Compound	Symmetry	Case	Functional	Bulk elastic modulus [GPa]	measured
Sb₂(HPO₃)₃	P-1, No. 2	-	r2SCAN meta-GGA	19	-
Ba₂Y₂LiAg₃	I4mm, No. 107	-	HSE06 hybrid DFT	30	-
Ni₉CuAg₂	C2/m, No. 12	-	MACE-MPA-0 (machine-learned potential)	175	-
Ni₉Ge	P4/mmm, No. 123	-	r2SCAN meta-GGA	207	-
Bi₃InTe₆	R3m, No. 160	-	r2SCAN+rVV10	30	-
TaVNi₂Al₂	P-4m2, No. 115	-	MACE-MPA-0 (machine-learned potential)	141	-
BaCu₂CoSe₄	Ama2, No. 40	-	r2SCAN meta-GGA	47	-
RbAg₅Se₃	P4/nbm, No. 125	-	r2SCAN meta-GGA	39	-
Sr₂Ir₂Ga₃	C2/m, No. 12	-	r2SCAN meta-GGA	83	-
Zn₄TeSe₃	I-42m, No. 121	-	r2SCAN meta-GGA	61	-
Sr₂YMn₂FeO₉	P3, No. 143	-	r2SCAN+U	185	-
TaFeCo₄	P4/mmm, No. 123	-	r2SCAN meta-GGA	197	-
CdMg3S2Te2	Pm	-	PET-MAD-S 1.6 (machine-learned potential)	44	-
BeMo2O4	Ima2	-	r2SCAN+U	184	-
C₆Br₆	P2₁/c, No. 14	constrained to the C₆Cl₆ lattice	PET-MAD-S 1.6+D3(BJ) (machine-learned potential)	35	-
KCdSb	P4/nmm, No. 129	-	DFT (PBEsol)	25	-
RbCuTeSe3	P212121	-	r2SCAN meta-GGA	18	-
SrAu₂Zn₂In	P-3m1, No. 164	-	r2SCAN meta-GGA	69	-
RbYO2	R-3m	-	r2SCAN meta-GGA	88	-
Sc2O3	P63/mmc	on the lattice of Ga2O3	r2SCAN meta-GGA	355	unstrained Sc2O3 (Ia-3): bulk modulus 189 GPa (powder, equation of state)
delafossite CuNbN₂	-	-	r2SCAN meta-GGA	211	-